{"compound": "Ir4PSi", "space_group": "P4/mmm, No. 123", "method": "r²SCAN", "N(E_F) with SOC [per eV per atom]": 0.61, "E_coh (SOC) [eV/atom]": 6.09}
{"compound": "FeTaTe4", "space_group": "C2/m, No. 12", "method": "r²SCAN+rVV10", "n(Te 5p) per atom summed over filled states": 4.2, "normalized first moment of the occupied Te 5p projected density of states about E_F [eV]": -3.39}
{"compound": "Al2Br8LiTl", "space_group": "P-3, No. 147", "method": "r²SCAN shifted to the HSE06 gap + SOC", "photon energy at which the direct absorption coefficient reaches 1 μm⁻¹ [eV]": 4.89, "calculated blueshift of the absorption onset from the bandgap [eV]": 0.08, "photon energy at which the direct absorption coefficient reaches 10 μm⁻¹ [eV]": 4.90, "α_dir(589 nm) [per μm]": 0.00, "ideal solar conversion efficiency of a 0.5 micron thick PV cell without phonon-assisted absorption [%]": 0.0}
{"compound": "CaF2I2Rb2", "space_group": "I4/mmm, No. 139", "method": "r²SCAN", "elastic stiffness constant C13 [GPa]": 6.35, "elastic stiffness constant C33 [GPa]": 26.25, "elastic stiffness constant C44 [GPa]": 9.10, "Voigt-Reuss-Hill Poisson ratio ν_VRH": 0.228, "longitudinal wave velocity of the polycrystalline aggregate [km/s]": 3.104, "polycrystalline shear wave velocity [km/s]": 1.841}
{"compound": "CdHgSTe", "space_group": "Pmm2, No. 25", "system": "+1.6% equibiaxial strain in (001)", "method": "PET-MAD-S 1.6 (machine-learned potential)", "strain energy per atom [meV/atom]": 1.794, "mean in-plane normal stress in the tension-positive convention [GPa]": 0.563}
{"compound": "film of AlF3 (10-14) on cubic CdS (110)", "method": "r²SCAN+rVV10", "W_sep [J/m2]": 0.683, "shortest interfacial contact distance [Å]": 2.23, "interface dipole potential [eV]": 2.07}
{"compound": "Ag2B2O6Zr", "space_group": "C2/m, No. 12", "method": "r²SCAN shifted to the HSE06 gap", "refractive index (589 nm, 24° from c)": 1.90, "refractive index along the b axis at 589 nm": 1.98, "n (λ = 589 nm, E at 11° to a)": 2.02}
{"compound": "Br4CsH2Rb", "space_group": "I422, No. 97", "method": "PET-OMat-S (machine-learned potential)", "B_0 [GPa]": 9}
{"compound": "CdO3Sn", "space_group": "P2_1/m, No. 11", "system": "uniaxial strain ε = -2.25% along [010]", "method": "WC", "mean atomic volume [Å^3/atom]": 15}
{"compound": "HfPdSb", "space_group": "Pnma", "system": "dilute Cu solute", "method": "r²SCAN", "remark": "it replaces Sb", "solution enthalpy at the solid solubility limit [eV]": -0.15, "volume difference relative to the pure host [Å³ per solute atom]": -6.3}
{"compound": "stannite-type Cu2GeHgS4", "method": "r²SCAN", "mean atomic volume [Å^3/atom]": 20, "measured": "volume 19.84 Å³/atom (diffraction)"}
{"compound": "Ni2Yb", "space_group": "Fd-3m, No. 227", "method": "r²SCAN", "Fermi-level density of states [per eV per atom]": 1.66}
{"compound": "CoNi5", "space_group": "P-62m, No. 189", "system": "-2% equibiaxial strain in (0001)", "method": "PBEsol+SOC", "electronic density of states near the Fermi level (within about 0.2 eV) [states/eV per atom]": 1.433, "largest atomic spin magnetic moment [μB]": 1.742, "magnitude of the largest atomic orbital magnetic moment [μB]": 0.067}
{"compound": "Rb3Sr2SbO6", "space_group": "C2/m", "method": "r²SCAN", "average net Bader charge per Rb atom [e]": 0.81, "average net Bader charge per Sr atom [e]": 1.58, "average net Bader charge per Sb atom [e]": 2.91, "average net Bader charge per O atom [e]": -1.42}
{"compound": "Br6CsNaPa", "space_group": "P-31c, No. 163", "method": "r²SCAN+rVV10", "formation energy from the elements [eV/atom]": -1.8}
{"compound": "Ba2LaPt4Sn3", "space_group": "P-4m2, No. 115", "method": "r²SCAN", "EFG V_zz (Ba) [×10²¹ V/m²]": -5.27, "Ba quadrupolar asymmetry parameter η_Q": 0.93, "modulus of the barium nuclear quadrupole coupling e²Qq/h [MHz]": 30.1, "highest ν_NQR(Ba) [MHz]": 17.1, "EFG V_zz (La) [×10²¹ V/m²]": 20.9, "La quadrupolar asymmetry parameter η_Q": 0.00}
{"compound": "Lu4Ir7Ge6", "space_group": "Im-3m", "method": "r²SCAN", "R at λ = 450 nm [%]": 52, "R at λ = 550 nm [%]": 48, "R at λ = 633 nm [%]": 47, "R at λ = 650 nm [%]": 46}
{"compound": "AuIn", "space_group": "Cmcm", "method": "r²SCAN", "Fermi-level density of states [per eV per atom]": 0.28}
{"compound": "Au2CoRu", "space_group": "I-4m2, No. 119", "system": "keeping the RuRhAu2 lattice", "method": "HSE12s", "remark": "doubtful: the result may have an error that comes from the set-up or the analysis", "lowest optical phonon frequency at Γ (imaginary shown as negative) [cm⁻¹]": 119.1}
{"compound": "BeLiP", "space_group": "P4/nmm, No. 129", "system": "temperature: 300 K", "method": "r²SCAN", "median heat-carrier speed in the most thermally conductive direction [km/s]": 3.5, "median relaxation time τ of the heat carriers in the direction of maximum thermal conductivity [ps]": 3.0}
{"compound": "Cu3Ni3Pt2", "space_group": "Pmmm, No. 47", "method": "r²SCAN", "C44 [GPa]": 114, "C55 [GPa]": 96.2, "C66 [GPa]": 112}
{"compound": "AlO2Rh", "space_group": "P6_3/mmc, No. 194", "method": "r²SCAN", "n(Al 3p) per atom summed over filled states": 0.6, "normalized first moment of the occupied Al 3p projected density of states about E_F [eV]": -6.01, "n(Rh 4d) per atom summed over filled states": 7.9, "normalized first moment of the occupied Rh 4d projected density of states about E_F [eV]": -2.05, "n(O 2p) per atom summed over filled states": 5.1, "normalized first moment of the occupied O 2p projected density of states about E_F [eV]": -5.05}
{"compound": "CsCdBr3", "space_group": "P63/mmc", "system": "Li on Cd's site", "method": "DD-RSH-CAM", "remark": "further charges may be stable", "(0/−) defect level above the top of the valence band [eV]": 1.32, "(0/−) defect level below the bottom of the conduction band [eV]": 4.41}
{"compound": "C10H10Cl2N2O8", "space_group": "P2_1/c, No. 14", "method": "r²SCAN+rVV10", "n(N 2p) per atom summed over filled states": 3.5, "mean energy of the filled nitrogen 2p states measured from the valence band edge [eV]": -6.44, "n(Cl 3p) per atom summed over filled states": 1.4, "mean energy of the filled chlorine 3p states measured from the valence band edge [eV]": -7.07}